First-principles data

[PBEsol] Hf5Ga3 (I4/mcm): E_f = -0.42 eV/atom [observed: Hf5Ga3 (P63/mcm): formation enthalpy = -360 kJ/mol (by direct synthesis calorimetry)]
[r2SCAN] Al4YLa (F-43m): E_f = -0.53 eV/atom
[r2SCAN] Bi2NiLa5 (Pnma): E_f = -0.77 eV/atom
[r2SCAN] Hf3SiC2 (P63/mmc): E_f = -0.95 eV/atom
[r2SCAN] Al2MgSiN4 (I-42m): E_f = -1.46 eV/atom
[WC] TiTa3O8 (I-42m) (remark: doubtful: it includes the strain energy of another functional's geometry): E_f = -2.81 eV/atom
[r2SCAN] Mo2Na2O7 (Cmce): E_f = -2.21 eV/atom [observed: formation enthalpy = -2361 kJ/mol (orthorhombic, 298 K)]
[r2SCAN] PdNi4Zr (F-43m): E_f = -0.42 eV/atom
[PET-MAD-S 1.6 (machine-learned potential)] Pt3TiTa4 (Cmmm) (remark: doubtful: it relaxed to a cell whose proportions differ from the given one's by over 8%): E_f = -0.52 eV/atom
[r2SCAN] Ca2SrO3 (P-3m1): E_f = -3.14 eV/atom
[r2SCAN] Ni3Sc2 (Cmce): E_f = -0.43 eV/atom
[r2SCAN] RbGaH3 (Imm2): E_f = -0.25 eV/atom
[r2SCAN] CdMg4Te5 (I-4): E_f = -0.96 eV/atom
[SevenNet-l3i5 (machine-learned potential)] Ir3Cr (Cmcm): E_f = -0.25 eV/atom
[r2SCAN+rVV10] Mg2Tl3SbTe6 (C2/m): E_f = -0.48 eV/atom
[r2SCAN] TiCr2Te4 (Cm): E_f = -0.59 eV/atom